Simulation summary

- monoclinic PaCr₂Tl₃Se₆ (space group C2/m): r2SCAN+rVV10 magnetization 0.31 T, DOS spin polarization at EF 100 %
- orthorhombic Fe₁₄MnCr (space group Cmmm): r2SCAN meta-GGA magnetization 2.23 T, DOS spin polarization at EF -49 %
- cubic Mn₄Cu₃EuO₁₂ (space group Im3̄): r2SCAN+U magnetization 0.22 T, DOS spin polarization at EF -22 %
- rhombohedral PtNi₈Co₆ (space group R3̄): r2SCAN meta-GGA magnetization 1.24 T, DOS spin polarization at EF -71 %
- tetragonal V₂GdLaO₈ (space group I4̄m2): r2SCAN meta-GGA magnetization 0.47 T
- orthorhombic BiFe₂Sc₆ (space group Immm): r2SCAN meta-GGA magnetization 0.080 T, DOS spin polarization at EF -16 %
- orthorhombic CrCs₂BrCl₅ (space group Fmm2): r2SCAN+U+rVV10 magnetization 0.089 T, DOS spin polarization at EF 93 %
- monoclinic Mn₇BiO₁₂ (space group C2/m): r2SCAN+U magnetization 1.56 T, DOS spin polarization at EF 100 %
- monoclinic MnGdTeO₆ (space group C2/c): r2SCAN+U magnetization 1.12 T
- monoclinic InZn₂Ni₈ (space group C2/m): r2SCAN meta-GGA magnetization 0.23 T, DOS spin polarization at EF -39 %
- Pb2EuI6 (space group R-3m): r2SCAN+rVV10 magnetization 0.21 T
- tetragonal MgEu₂Si₂O₇ (space group P4̄2₁m): r2SCAN meta-GGA magnetization 0.99 T [experiment: saturation moment per atom = 1.1 μB (powder, M(H) up to 9 T at 1.8 K)]
- triclinic Ru₂Li₆O₇ (space group P1̄): r2SCAN meta-GGA magnetization 0.34 T
- cubic GaPtCoMn (space group F4̄3m): r2SCAN meta-GGA magnetization 1.11 T, DOS spin polarization at EF 45 %
- monoclinic PbCuSO₆H₂ (space group P2₁/m): r2SCAN+U+rVV10 magnetization 0.095 T
- monoclinic UCs₃Cl₇ (space group Cm): r2SCAN+U magnetization 0.055 T
- orthorhombic In₄Ag₂Y₅ (space group Pbam): r2SCAN meta-GGA magnetization 0.008 T, DOS spin polarization at EF -2 %
- rhombohedral Al₃AuTi₂ (space group R3̄m): r2SCAN meta-GGA magnetization 0.19 T, DOS spin polarization at EF -40 %
- monoclinic PtCuSr₂O₆ (space group P2₁/c): r2SCAN+U magnetization 0.28 T, DOS spin polarization at EF -100 %
- monoclinic CrLi₄SiO₆ (space group C2): r2SCAN+U magnetization 0.24 T
- orthorhombic GaPdZr₂ (space group Amm2): r2SCAN meta-GGA magnetization 0.057 T, DOS spin polarization at EF 2 %
- rhombohedral CoTl₃Rb₃F₈ (space group R3̄m): r2SCAN+U magnetization 0.11 T
- monoclinic TiNpRbO₅ (space group C2/c): r2SCAN meta-GGA magnetization 0.17 T
- Rb2LiPuF6 (space group Fm-3m): r2SCAN+U magnetization 0.35 T
- orthorhombic Ni₅Co₆Fe (space group Immm): r2SCAN meta-GGA magnetization 1.58 T, DOS spin polarization at EF -66 %
- La6CO2N2 (space group C2/m): r2SCAN meta-GGA magnetization 0.063 T, DOS spin polarization at EF 3 %
- Zn3Mn2Si4O14 (space group C2/c): r2SCAN+U magnetization 0.36 T
- rhombohedral Fe₈ZrSc₃ (space group R3m): r2SCAN meta-GGA magnetization 0.91 T, DOS spin polarization at EF 23 %
- cubic Mn₂AgS₄ (space group Fd3̄m): r2SCAN meta-GGA magnetization 0.61 T, DOS spin polarization at EF 100 %
- BaScMg2 (space group P4/mmm): r2SCAN meta-GGA magnetization 0.031 T, DOS spin polarization at EF -11 %
- C36 Fe₂Sc: r2SCAN meta-GGA magnetization 0.90 T, DOS spin polarization at EF -39 %
- FeAlAm3S7 (space group P63): r2SCAN meta-GGA magnetization 0.62 T, DOS spin polarization at EF 100 %